Computed values

## Sc$_{4}$GeSe$_{2}$O (P2/m)
r2SCAN meta-GGA results
lowest zone-center optical phonon frequency (negative if imaginary): 78.85 cm^-1

## ZnIn$_{4}$As$_{4}$S (R3m)
PET-OMat-S (machine-learned potential) results
lowest zone-center optical phonon frequency (negative if imaginary): 31.07 cm^-1

## ordered ZrPtSe$_{3.5}$Te$_{0.5}$ (P3m1)
HSE06+D3(BJ) results
lowest zone-center optical phonon frequency (negative if imaginary): 27.13 cm^-1

## PbMg$_{4}$S$_{3}$Se$_{2}$ (C2/m)
PET-OMat-S (machine-learned potential) results
lowest zone-center optical phonon frequency (negative if imaginary): 52.95 cm^-1

## 2H-WS$_{2}$ (P6$_{3}$/mmc)
r2SCAN+D3(BJ) results
lowest zone-center optical phonon frequency (negative if imaginary): 26.01 cm^-1
orientation-averaged phonon thermal conductivity at room temperature: 133.5 W/(m·K)
lattice contribution to the thermal conductivity normal to the c axis at room temperature: 198.4 W/(m·K)
κ$_{L}$ along the c axis at room temperature: 3.697 W/(m·K)
mean phonon thermal conductivity κ$_{ph}$ at room temperature, excluding phonon-isotope scattering: 185.0 W/(m·K)
expt.: thermal conductivity = 53 W/(m K) (bilayer), thermal conductivity = 124 W/(m K) (in the basal plane, 295 K), thermal conductivity = 2.9 W/(m K) (along c, 295 K, frequency-domain thermoreflectance)

## Ca$_{3}$GaO (Pm$\bar{3}$m), +1.6% biaxial strain in the (001) plane
MACE-MPA-0 (machine-learned potential) results
lowest zone-center optical phonon frequency (negative if imaginary): 90.19 cm^-1

## ordered HgS$_{0.25}$Se$_{0.75}$ (R3m), on the lattice of Cd4SSe3
r2SCAN meta-GGA results
lowest zone-center optical phonon frequency (negative if imaginary): 15.12 cm^-1

## EuLaPd$_{2}$Sb$_{2}$ (P$\bar{3}$m1)
HISS results
lowest zone-center optical phonon frequency (negative if imaginary): 54.22 cm^-1

## ZrTiSi (I4/mmm)
MACE-MPA-0 (machine-learned potential) results
lowest zone-center optical phonon frequency (negative if imaginary): 121.7 cm^-1

## ordered AgAl$_{0.5}$In$_{0.5}$ (R3m)
DFT (PBEsol) results
lowest zone-center optical phonon frequency (negative if imaginary): 82.07 cm^-1
basal-plane resistivity due to electron-phonon scattering at room temperature: 6.965 μΩ·cm
phonon contribution to the c-axis resistivity at room temperature: 9.562 μΩ·cm
electron-phonon coupling parameter: 0.421
300 K electron mean free path: 13.41 nm

## NiSnO$_{3}$ (R$\bar{3}$), -2.25% uniaxial strain along [11-20]
DFT (PBEsol) results
lowest zone-center optical phonon frequency (negative if imaginary): 139.0 cm^-1

## B2 FeSi, +1% biaxial strain in the (110) plane
DFT (PBEsol) results
lowest zone-center optical phonon frequency (negative if imaginary): 294.4 cm^-1

## ordered ZnS$_{0.4}$Se$_{0.2}$Te$_{0.4}$ (R3m), +1% uniaxial strain along [1-100]
MACE-MPA-0+D3(BJ) (machine-learned potential) results
lowest zone-center optical phonon frequency (negative if imaginary): 26.61 cm^-1

## Pb$_{4}$ZnCuO$_{6}$ (C2/m), on the lattice of Ba4ZnCuO6
r2SCAN meta-GGA results
lowest zone-center optical phonon frequency (negative if imaginary): -192.6 cm^-1

## AlBN2 (R3m), +0.75% uniaxial strain along [0001]
DFT (PBEsol) results
lowest zone-center optical phonon frequency (negative if imaginary): 153.1 cm^-1
orientation-averaged phonon thermal conductivity at room temperature: 44.31 W/(m·K)
lattice contribution to the thermal conductivity normal to the c axis at room temperature: 49.85 W/(m·K)
mean phonon thermal conductivity κ$_{ph}$ at room temperature, excluding phonon-isotope scattering: 45.07 W/(m·K)

## Gd$_{3}$GaO (Pm$\bar{3}$m)
HSE12s results
remark: not the ground state
lowest zone-center optical phonon frequency (negative if imaginary): 76.40 cm^-1

## Zn2SiO4 (I-42d), at 9 GPa
r2SCAN+D3(BJ)-ATM results
lowest zone-center optical phonon frequency (negative if imaginary): 80.36 cm^-1
ε$_{∞}$ (isotropic average): 3.215
long-wavelength refractive index n$_{∞}$ averaged over polarisation directions: 1.793
Δn (n$_{e}$ − n$_{o}$): -0.019
expt.: Zn2SiO4 (rhombohedral, R-3) at ambient pressure: size of the birefringence = 0.02; Zn2SiO4 (willemite) at ambient pressure: refractive index = 1.691 (natural mineral)

## TaVSi$_{4}$ (Cm)
DFT (PBEsol) results
lowest zone-center optical phonon frequency (negative if imaginary): 80.35 cm^-1

## Ru$_{2}$RhAl (P4/mmm)
DFT-LDA results
lowest zone-center optical phonon frequency (negative if imaginary): -85.52 cm^-1

## Ag2CdGeSe3Te (Cm), +0.8% biaxial strain in the (010) plane
r2SCAN meta-GGA results
lowest zone-center optical phonon frequency (negative if imaginary): 25.88 cm^-1

## MoCo$_{4}$Cu (I422)
PET-OMat-S (machine-learned potential) results
lowest zone-center optical phonon frequency (negative if imaginary): -88.63 cm^-1

## Mo3WN2 (Pmm2)
PET-OMat-S (machine-learned potential) results
lowest zone-center optical phonon frequency (negative if imaginary): 118.1 cm^-1

## Ti4S7O (P1)
MACE-MPA-0 (machine-learned potential) results
remark: doubtful
lowest zone-center optical phonon frequency (negative if imaginary): 50.64 cm^-1

## In4Al3Sb3As4 (R3m)
PET-OMat-S (machine-learned potential) results
lowest zone-center optical phonon frequency (negative if imaginary): 23.89 cm^-1

## Zr3NiN (Cmcm)
PET-OMat-S (machine-learned potential) results
lowest zone-center optical phonon frequency (negative if imaginary): 88.62 cm^-1

## SrNiF$_{6}$ (R$\bar{3}$m)
DFT-LDA results
lowest zone-center optical phonon frequency (negative if imaginary): -63.61 cm^-1

## NaMgPO4 (I-4), at 20 GPa
DFT (PBEsol) results
lowest zone-center optical phonon frequency (negative if imaginary): 136.2 cm^-1

## BiMoN$_{3}$ (Pmc2$_{1}$), on the lattice of YMoN3
PET-OMat-S+D3(BJ) (machine-learned potential) results
lowest zone-center optical phonon frequency (negative if imaginary): 47.89 cm^-1

## Ti2GeN (P63/mmc)
r2SCAN meta-GGA results
lowest zone-center optical phonon frequency (negative if imaginary): 97.71 cm^-1

## SnTiS$_{2}$Se$_{2}$ (P3m1), at 6 GPa
r2SCAN+rVV10 results
lowest zone-center optical phonon frequency (negative if imaginary): 27.26 cm^-1

## V$_{2}$TiSiC$_{4}$ (P3m1), +2.25% uniaxial strain along [0001], other dimensions held
HSE06 hybrid DFT results
lowest zone-center optical phonon frequency (negative if imaginary): 106.1 cm^-1

## Zn$_{2}$GaAl$_{2}$ (P$\bar{3}$m1)
HSE06 hybrid DFT results
lowest zone-center optical phonon frequency (negative if imaginary): 87.25 cm^-1